Computed values

MACE-MPA-0 (machine-learned potential) predicts that InAl3N2As2 [R3m] has a volume per atom of 18 A^3/atom.
r2SCAN meta-GGA gives a MgNb2O4(010) slab [Pbcm] (half a plane of Mg termination above 2 O, 2 Nb, 2 O, Mg and 2 O, from the bulk band edges) a CBM depth below vacuum of 0.6 eV.
r2SCAN meta-GGA predicts that Pb3Cu8O16 [P-4] has a ΔHf of -0.7 eV atom⁻¹.
r2SCAN+rVV10 predicts that Rb2NaAcBr6 [P2_1/c] has a ΔHf of -2.1 eV atom⁻¹.
r2SCAN meta-GGA gives Cu2RhSe4 [P2/m] an interband imaginary permittivity ε″ at 3 eV of 12 and an interband imaginary permittivity ε″ at 5 eV of 7.2.
LAK gives ZnCP2 [R-3m] an electronic density of states near the Fermi level (within about 0.2 eV) of 0.318 states/eV per atom and an average Fermi velocity of 6.751 10⁵ m/s.
r2SCAN meta-GGA predicts that KSrScSi2O7 [P2_1/c] has a shear modulus of 53.5 GPa, a Young modulus of 136 GPa, a Poisson's coefficient ν of 0.27, a ρ_calc of 3.59 g/cm3, a bulk modulus B of 97.2 GPa and a universal anisotropy of 0.52.
r2SCAN with HSE06 band edges predicts that the strontium self-interstitial in Sr4Nb2O9 [P6_3/m] (remark: further charges may be stable) has a PL band width W(300 K) for hole capture by the +1 state of 0.67 eV.
r2SCAN meta-GGA gives amorphous Ni57Zn43 (remark: a learned potential made the glass; some cells are partly ordered; this method failed its lab check) a κ_tot(300 K) of 10.2 W/m·K, an electronic part of the thermal conductivity (κel) at 300 K of 9.35 W/m·K and a κ_lat at T = 300 K of 0.89 W/m·K.
HSE06 hybrid DFT gives beryllium replacing silicon in a-SiO2 (averaged over sites) (remark: this method failed its lab check; a learned potential made the glass; HSE06 spreads holes too much in silica) a (0/1-) thermodynamic transition level above the valence band edge of 2.78 eV, a (0/1-) thermodynamic transition level below the conduction band edge of 4.71 eV, a (1-/2-) thermodynamic transition level above the valence band edge of 3.90 eV and a (1-/2-) thermodynamic transition level below the conduction band edge of 3.60 eV.
SevenNet-l3i5 (machine-learned potential) gives Ta5Mn [Cmmm] a Debye temperature ΘD from the average sound velocity of 191.7 K.
r2SCAN meta-GGA gives CoPt [R-3m] (on the lattice of RhPt) a wavenumber of the lowest-lying optical phonon at the Brillouin zone centre (negative if imaginary) of -41.64 1/cm.
optB88-vdW predicts that Pb2Ti4O9F2 [C2/m] (biaxial ε∥ = +2%, (010) plane) has a calculated bandgap energy of 2.4 eV. In experiments on unstrained Pb2Ti4O9F2 (C2/m), the band gap is 3.0 eV (powder, UV-visible diffuse reflectance).
HSE06 hybrid DFT gives NaLi2TlBr6 [R3] a calculated bandgap energy of 2.6 eV.
LAK predicts that Sc2TiInO6 [R3] (at 4 GPa) has a total magnetic moment per atom of 0.1 μ_B/atom.
r2SCAN+rVV10 gives CdS (cadmium monosulfide) [R3m] a stiffness matrix element C11 of 86.4 GPa, a stiffness matrix element C12 of 55.4 GPa, a stiffness matrix element C13 of 47.1 GPa, a stiffness matrix element C33 of 95.4 GPa, a stiffness matrix element C44 of 13.8 GPa and a stiffness matrix element C14 of -2.5 GPa.